Simulation summary

formula & space group & system & observed & method & remark & result \\
\hline
YBi2O4Br & P4/mmm & - & - & r²SCAN & - & pressure derivative of the band gap -36.7 meV/GPa; calculated volume deformation potential of the band gap aV 2.44 eV; calculated derivative of the smallest direct gap with respect to ln V 1.71 eV; bulk modulus B 66.5 GPa \\
C6H16O4SSn & P-1 & - & volume 9.75 Å³/atom (150 K, diffraction) & r2SCAN+rVV10 & - & V/N 9.3 Å^3/atom \\
2H-molybdenum sulfoselenide & - & - & - & r²SCAN & signs depend on the cell's orientation & second-order NLO tensor element d33 -47.6 pm/V; second-order NLO tensor element d31 -3.33 pm/V \\
NiIrF6 & R-3 & calculated at 300 K & - & r2SCAN+U & - & ω at 50% κph accumulation (100 nm grains) 73 cm^-1 \\
CaGe(PO4)2 & C2/c & - & - & r²SCAN & - & elastic constant C44 85.6 GPa; elastic constant C55 50.5 GPa; elastic constant C66 61.5 GPa; elastic constant C15 7.5 GPa; elastic constant C25 -1.2 GPa; elastic constant C35 -3.3 GPa \\
Na4Ni7(PO4)6 & Cm & - & - & r2SCAN+U & - & elastic constant C11 181 GPa; elastic constant C12 58.3 GPa; elastic constant C13 37.6 GPa; elastic constant C22 163 GPa; elastic constant C23 44.5 GPa; elastic constant C33 183 GPa \\
pyrite-type PtAs2(100) grown on cubic CsF(100) & - & - & - & r2SCAN+rVV10 with HSE06 band edges & - & valence-band edge of PtAs2 above that of CsF 1.97 eV \\
scandium orthovanadate (ScVO4) & P2/c & (0 1 0) face, film 10.4 angstroms in thickness & - & PBEsol & - & E_vac − E_VBM 7.62 eV \\
Sr3HoRhO6 & R-3c & - & - & r2SCAN shifted to the HSE06 gap & - & refractive index at 589 nm (E ⊥ c) 2.04; nc(589 nm) 2.16 \\
Ca2Pd3As5 & Ibam & - & - & r²SCAN & - & real permittivity ε′ at 633 nm -2.3; ε2 at 633 nm 15 \\
K4Er3ScO8 & R-3m & vacant erbium site (Va_Er), under the most favorable growth conditions for the defect & - & r2SCAN with HSE06 band edges & - & defect formation energy E^f for a mid-gap Fermi level 1.03 eV \\
Al2MoO6 & P42/mnm & - & - & r2SCAN+U & - & formation energy per atom -2.70 eV per atom \\
MnFeAlSi & Pmmm & - & - & r²SCAN & - & formation energy per atom -0.28 eV per atom \\
rhombohedral Bi(01-15) deposited on Ruddlesden-Popper Ba2ZrS4(101) & - & - & - & r2SCAN+rVV10 & this method failed a lab check: work of separation & work of separation W_sep 0.448 J m-2 \\
CaSc2Mg & P4mm & - & - & r²SCAN & - & resistivity × MFP, worst axis 33.0 ×10⁻¹⁶ Ω m²; spin polarization of the current -15 % \\
AgAlSeS & Cc & - & - & r2SCAN+rVV10 & - & K0 64 GPa \\
21R-carborundum & - & conduction electrons & - & r2SCAN + SOC & - & Seebeck coefficient at 600 K and a carrier concentration of 1e+18 cm⁻³ -596 μV/K; Seebeck coefficient at 600 K and a carrier concentration of 1e+19 cm⁻³ -398 μV/K; Seebeck coefficient at 600 K and a carrier concentration of 1e+20 cm⁻³ -201 μV/K; Seebeck coefficient at 600 K and a carrier concentration of 1e+21 cm⁻³ -64 μV/K \\
K2ZrSnSe4 & P2/m & - & - & r2SCAN+rVV10 & - & elastic constant C46 11.6 GPa \\
Y5ZrIr6 & Cmmm & - & - & r²SCAN & - & C_abs/V of a small sphere in water (400–700 nm) 21 μm²/μm³; C_abs/V of a small sphere in water (700–1350 nm) 4.9 μm²/μm³ \\
HgCd2O3 & R-3m & - & - & HSE06 & - & calculated band-gap energy 1.31 eV \\
La6BiP2Te3 & C2/m & - & - & r2SCAN+rVV10 & - & V/N 32.1 Å^3/atom \\
Ca3GaAl3 & C2/m & - & - & r²SCAN & - & Im ε_inter at ħω = 3 eV 11; Im ε_inter at ħω = 5 eV 4.8 \\
ordered IrSn0.5Ge0.5 & P-6m2 & superlattice period 1 + 1 & - & PET-OMat-S (machine-learned potential) & - & formation energy per atom -0.21 eV per atom \\
tantalum monophosphide (TaP) & I4_1md & -2% strain applied along the [001] axis & - & Hartree-Fock+SOC & - & strain-induced change in total energy 6.328 meV per atom; longitudinal stress in uniaxial tension (+) or compression (−) -6.205 GPa \\
magnesium hexafluoroarsenate (Mg(AsF6)2) & P-1 & - & - & r2SCAN+rVV10 & - & Vzz at the Mg nucleus -0.33 ×10²¹ V/m²; asymmetry parameter of the electric field gradient at Mg 0.91; size of the Mg NMR quadrupolar coupling CQ 1.57 MHz; highest-frequency Mg NQR line 0.421 MHz; Vzz at the As nucleus 3.56 ×10²¹ V/m²; asymmetry parameter of the electric field gradient at As 0.17 \\
kesterite-type CZGeS & - & hydrogen interstitial (H_i), under the most favorable growth conditions for the defect & - & r2SCAN with HSE06 band edges & - & defect formation energy ΔHD,q (q = +1, EF = EV) 0.91 eV; defect formation energy ΔHD,q (q = 0, EF = EV) 2.54 eV; defect formation energy ΔHD,q (q = -1, EF = EV) 3.31 eV \\
ordered Cs1.5K0.5AuAs & Pm & - & - & HSE06 & - & harmonic mean of the directional hole effective masses 1.348 m_e \\
Tl2MnV2Te6 & C2/m & - & - & r2SCAN+rVV10 & - & magnetization 0.26 T; degree of spin polarisation at the Fermi energy 69 % \\
LaRh3Ge2 & P6/mmm & - & - & r²SCAN & - & number of electrons in occupied 5d states per La atom 2.0; La 5d-band center vs. EF (occupied states) -2.88 eV; number of electrons in occupied 4f states per La atom 0.2; La 4f-band center vs. EF (occupied states) -2.06 eV; number of electrons in occupied 4d states per Rh atom 8.4; Rh 4d-band center vs. EF (occupied states) -2.81 eV \\
In3GaAl2N6 & Cm & - & - & PET-MAD-S 1.6 (machine-learned potential) & - & aggregate compressional wave velocity VP 6.873 km s⁻¹; transverse acoustic velocity vT in polycrystalline form 3.771 km s⁻¹; Debye temperature (elastic) 533.1 K \\
BaSrMgAs2 & Cmc21 & holes & - & r2SCAN + SOC & - & Seebeck coefficient at 300 K and a carrier concentration of 1e+18 cm⁻³ 444 μV/K; Seebeck coefficient at 300 K and a carrier concentration of 1e+19 cm⁻³ 257 μV/K; Seebeck coefficient at 300 K and a carrier concentration of 1e+20 cm⁻³ 126 μV/K; Seebeck coefficient at 300 K and a carrier concentration of 1e+21 cm⁻³ 40 μV/K \\
AuAg12Sn3 & Amm2 & neutral vacant silver site (Va_Ag) (site 4 of 7), 32 atoms per supercell & - & HSE06 & - & electronic density of states near the Fermi level (within about 0.4 eV) 0.256 states/eV per atom \\